formula	space group	case	measured	method	result
LaPb3	Pm-3m	at 2 GPa	LaPb3 (Pm-3m) at ambient pressure: volume = 29.52 Å³/atom (diffraction)	r²SCAN+D3(BJ)	volume 28.6 A^3/atom
trigonal TlBi(SeO3)2	P-3m1	-	-	r2SCAN meta-GGA	ρ 4.92 g cm⁻³; energy relative to competing phases 68 meV atom⁻¹; cohesive energy (E_coh) 3.58 eV atom⁻¹
NaMgAs	P4/nmm	-1% biaxial strain in the (001) plane	-	DFT (PBEsol)	calculated electronic band gap 1.03 eV
rhombohedral GaInPSb	R3m	(11-20) face, t_film = 8.5 Å	-	DFT (PBEsol)	valence band maximum below the vacuum level 4.88 eV